DFT results

compound; symmetry; system; method; remark; result; expt.
MgLa2CoC; P4/mmm; at 8 GPa; r²SCAN; -; volume change -8.675 %; -
Lu3Ru2Pd; P4/mmm; -; r²SCAN; -; "size of the Pd NMR quadrupolar coupling CQ 101 MHz; highest zero-field quadrupole resonance frequency of the Pd nuclei 30.2 MHz"; -
Y3Mg2Au3Zn; Amm2; -; r²SCAN; -; "elastic constant C44 27.7 GPa; elastic constant C55 40.5 GPa; elastic constant C66 42.1 GPa"; -
Sr2BiGaS5; Cmc21; for T = 300 K; r²SCAN+rVV10; -; "lattice thermal conductivity (κl) along [100] 2.9 W/(m·K); b-axis lattice thermal conductivity 1.1 W/(m·K); c-axis phonon thermal conductivity kph 1.2 W/(m·K)"; -
Sr3Mg2Cu2As4; P-3m1; V_Cu center; r²SCAN with HSE06 band edges; -; "charge-state transition level (0/−) referenced to the VBM 0.02 eV; charge-state transition level (0/−) under the CBM 0.98 eV"; -
a-In–Ga–Te (8 at.% In, 5 at.% Ga and 87 at.% Te); -; -; r²SCAN+rVV10; "a learned potential made the glass; its conductivities tend to be high"; "k_min(300 K) in the Cahill-Pohl model 0.24 W/(m·K); Cahill minimum lattice thermal conductivity κ_min at high temperature 0.24 W/(m·K); vL 2.24 km s⁻¹; transverse elastic wave velocity 1.20 km s⁻¹"; -
Ti2Ni2GaSb; I-42d; Te_Sb center, optimal growth conditions for forming the defect; r²SCAN with HSE06 band edges; further charges may be stable; "defect formation energy at the valence band maximum (q = +1) -0.37 eV; defect formation energy at the valence band maximum (q = 0) 0.33 eV"; -
NaInS2; I-42d; -; GW (G0W0@r²SCAN); -; theoretical Eg 3.64 eV; NaInS2 (R-3m): band gap 2.3 eV
Ba3CaAg4Se2Te2F4; I4mm; -; r²SCAN+D4; -; theoretical Eg 1.50 eV; -
MgNi4Ga8; I4/mmm; -; r²SCAN; -; DOS at the Fermi level 0.37 per eV per atom; -
MgPd5Sn; P4/mmm; -; HSE06; -; "second-order elastic constant C33 165.7 GPa; second-order elastic constant C44 64.61 GPa; Poisson's ratio νH in the Hill approximation 0.345; longitudinal sound speed in the polycrystalline material 4.487 km s⁻¹; shear sound speed (polycrystalline) 2.181 km s⁻¹; Debye characteristic temperature from elastic data 284.1 K"; -
hexagonal NbB2(11-20) on a monoclinic HgCdO2(100) substrate; -; -; r²SCAN+rVV10; -; "closest atomic contact across the interface 1.37 Å; interfacial dipole energy -0.05 eV"; -
CaCu7O12; Im-3; -; r²SCAN; -; "logarithmic volume derivative of the magnetic moment 1.40; hydrostatic bulk modulus 197 GPa"; -
W2AlGaS8; Cm; -; PBEsol; -; lowest optical phonon frequency at Γ (imaginary shown as negative) 87.61 cm⁻¹; -
Ca2RhAgC; P4/mmm; -; r²SCAN; -; "ε1 at 633 nm -0.25; ε″(633 nm) 11"; -
CaNi2Si; P63/mmc; (0001) slab, outermost layer half a layer of Ca, subsurface Ni; r²SCAN; -; work function 2.27 eV; -
Li16Nb2ON8; R-3; -; r²SCAN; -; "electric field gradient Vzz at Nb 1.05 ×10²¹ V/m²; asymmetry parameter of the electric field gradient at Nb 0.00; size of the Nb NMR quadrupolar coupling CQ 8.10 MHz; highest zero-field quadrupole resonance frequency of the Nb nuclei 1.35 MHz; electric field gradient Vzz at O -0.83 ×10²¹ V/m²; asymmetry parameter of the electric field gradient at O 0.00"; -
CoPt; P63/mmc; -; r²SCAN; -; atomic volume 13.4 A^3/atom; CoPt (P4/mmm): volume 13.34 Å³/atom (diffraction)
Mg3Zn5S5Te3; P3m1; -; PET-OMat-S (machine-learned potential); -; "arithmetic mean of the Voigt and Reuss shear moduli 20.49 GPa; aggregate Young's modulus Y (VRH) 54.09 GPa; second-order elastic constant C11 78.73 GPa; second-order elastic constant C12 36.54 GPa; second-order elastic constant C13 31.19 GPa; second-order elastic constant C33 95.16 GPa"; -
Cu2Al3; P-3m1; -; r²SCAN; -; (ρλ)_max (worst transport axis) 15.5 ×10⁻¹⁶ Ω m²; -
beta-Ga2O3; C2/m; Al on Ga's site next to Zr on Ga's site; HSE06; -; μ_spin(q = +1) 0 μB; -
Sn2Pb2SeTe3; Cmmm; -; mBJ; -; theoretical direct band gap 0.172 eV; -
Ba6Pt2HI3; C2/m; -; r²SCAN+rVV10; -; "Drude plasma frequency 2.38 eV; r.m.s. Fermi speed 3.40 ×10⁵ m/s; interconnect figure of merit ρλ 31.0 ×10⁻¹⁶ Ω m²; minimum plasma energy ħω_p 1.64 eV; max. plasma freq. 2.69 eV; ρλ product along the best axis 24.2 ×10⁻¹⁶ Ω m²"; -
Fe2GaB2; Cmmm; compare: mixture; LDA against the same mixture relaxed again; -; E(compound) − E(competing-phase mixture) in DFT-LDA 51 meV atom⁻¹; -
nickel pyrovanadate (Ni2V2O7); P21/c; -; r²SCAN+U; -; magnetic moment per atom 0.00 μB per atom; -
MgPtGe2; Cmcm; -; r²SCAN; -; "Im ε_inter at ħω = 3 eV 16; Im ε_inter at ħω = 5 eV 9.4"; -
OsOCl2; Immm; -; r²SCAN+rVV10; -; "density-of-states mass md* for holes 4.8 mₑ; VB effective density of states at 300 K 2.6e+20 cm⁻³; splitting between the top valence band and the next same-spin band 0.00 eV"; -
Fe4Ni2Pt; I41/amd; -; r²SCAN; -; "highest magnetic moment on any atom 3.12 μB; μ_0M_s 1.84 T; magnitude of the spin polarization at the Fermi level 54 %; magnetic energy difference ΔE = E_other − EFM (lowest-energy other order) 36 meV per magnetic atom"; -
K3LiCr2O8; P-3m1; -; r²SCAN shifted to the HSE06 gap; -; "photon energy at which the direct absorption coefficient reaches 1 μm⁻¹ 4.47 eV; theoretical blueshift of the absorption onset from the bandgap 0.08 eV; photon energy at which the direct absorption coefficient reaches 10 μm⁻¹ 4.56 eV; 589 nm absorption coefficient due to k-conserving transitions 0.00 per μm; limiting efficiency of a 0.5-micrometre-thick solar cell based on the direct absorption spectrum 0.0 %"; -
In3ZrS6; P21/m; -; HSE06; -; theoretical Eg^SOC 0.00 eV; -
Sr6AlSb2; P-62m; -; r²SCAN+rVV10; -; "size of the Sb NMR quadrupolar coupling CQ 66.8 MHz; highest zero-field quadrupole resonance frequency of the Sb nuclei 20.0 MHz"; -
NaNbS2; P63/mmc; (10-10) surface, ending in S over NaNb, from the bulk band edges; HSE06; -; conduction band minimum below the vacuum level 3.40 eV; -